Calculated properties

Crystal & Space group & System & Functional & Remark & Theoretical band gap [eV] & expt. \\
\hline
copper iodide (CuI) & - & two-dimensional (2D) nanosheet, 2L, θ = 180°, I atop I & HSE03 & - & 2.88 & - \\
cadmium oxide (CdO) & Fm$\bar{3}$m, #225 & under biaxial strain of +0.75% in the (111) plane & PBE+D3(BJ) & - & 0.00 & unstrained CdO (Fm-3m): optical gap = 2.5 eV \\
PtHgS$_{2}$ & C2/m, #12 & start: r²SCAN & GW (G0W0 from r2SCAN) & - & 1.63 & - \\
mercuric fluoride (HgF$_{2}$) & Fm$\bar{3}$m, #225 & - & PBE+D3(BJ) & - & 0.83 & - \\
AgCoO2 & R-3m & - & PBE & - & 0.37 & - \\
aluminum selenide (Al$_{2}$Se$_{3}$) & Pnma, #62 & - & HSE06 & - & 2.28 & Al2Se3 (defect wurtzite, P63mc): band gap = 3.1 eV (300 K) \\
stannite copper zinc germanium selenide & I$\bar{4}$2m, #121 & under biaxial strain of -1.5% in the (001) plane & PBE+D3(BJ) & - & 0.00 & unstrained Cu2ZnGeSe4 (phase not stated): band gap = 1.63 eV (direct) \\
InAlP2 & P3m1 & -1.5% biaxial strain in the (0001) plane & GW (G0W0 from PBE) & - & 2.01 & Al0.5In0.5P (alloy, F-43m): smallest direct gap = 2.61 eV (film, 6e+17 carriers per cm³, p-type cladding layer in laser structure, photoreflectance) \\
Sn$_{2}$TlCsTe$_{6}$ & P1, #1 & - & HSE06 & - & 1.49 & - \\
monoclinic gallium(III) oxide & - & - & HSE06 & - & 4.17 & band gap = 4.9 eV (monoclinic) \\
YAg2 & I4/mmm & - & PBEsol & - & 0.00 & - \\
strontium orthosilicate (Sr$_{2}$SiO$_{4}$) & I4/mmm, #139 & - & r2SCAN+rVV10 & - & 4.65 & - \\
GaPd$_{2}$LiO$_{6}$ & C2/m, #12 & - & r2SCAN & - & 1.89 & - \\
Be$_{2}$Zn$_{2}$MgSe$_{5}$ & C2, #5 & - & r2SCANh & - & 3.69 & - \\
hexagonal lanthanum chloride & P6$_{3}$/m, #176 & under biaxial strain of -1.5% in the (0001) plane & WC & - & 3.97 & unstrained LaCl3 (P63/m): band gap = 7.0 eV \\
TaLi$_{2}$H$_{5}$ & R$\bar{3}$m, #166 & - & r2SCAN & - & 0.00 & - \\
ordered In$_{0.5}$Ga$_{0.5}$S$_{0.375}$Se$_{0.625}$ & P3m1, #156 & [1$\bar{1}$00], [0001] shear strain component = +4.5% & HSE06@PBE & doubtful: the step to a band edge, which was taken from another method's bands, may not hold here & 1.21 & - \\
TlLiF$_{4}$ & I4$_{1}$/a, #88 & - & HSE06 & - & 4.73 & - \\
eta-Ta2N3 & Pnma & - & r2SCAN & - & 0.00 & - \\
rock-salt tantalum carbide & Fm$\bar{3}$m, #225 & under an applied pressure of 2.5 GPa & TPSS & - & 0.00 & - \\
In$_{4}$NiCa & Cmcm, #63 & - & r2SCAN & - & 0.00 & - \\
wurtzite aluminum nitride & P6$_{3}$mc, #186 & under biaxial strain of +2% in the (0001) plane & PBEsol & - & 3.66 & unstrained AlN (P63mc): band gap = 6.28 eV \\
PbNa$_{2}$Cs$_{6}$ & Fm$\bar{3}$m, #225 & - & HSE06 & - & 0.00 & - \\
TaKB$_{2}$O$_{6}$ & Cm, #8 & - & HSE06 & - & 5.32 & - \\
ZnBeS$_{2}$ & P3m1, #156 & uniaxially strained by +1% along [0001] & GW (G0W0 from PBE) & - & 4.32 & - \\
cubic barium fluoride & - & - & LDA & - & 6.71 & band gap = 10.59 eV (fluorite, low temperature) \\
PbCaNaK & F$\bar{4}$3m, #216 & - & HSE06 & - & 0.49 & - \\
defect chalcopyrite Al$_{2}$HgTe$_{4}$ & - & - & HSE06 & - & 1.96 & - \\
BeO & P63/mmc & - & r2SCAN+rVV10 & - & 6.76 & BeO (P63mc): band gap = 10.5 eV (300 K, average over anisotropy) \\
elpasolite ScKCs$_{2}$Cl$_{6}$ & - & - & HSE06 & - & 5.70 & - \\
Heusler TaRu2Ga & Fm-3m & - & WC & - & 0.00 & - \\
2H-WSSe & P63mc & - & HSE06 & - & 1.30 & WSSe (P3m1): optical gap = 1.84 eV (film, 1 layer, photoluminescence band centre) \\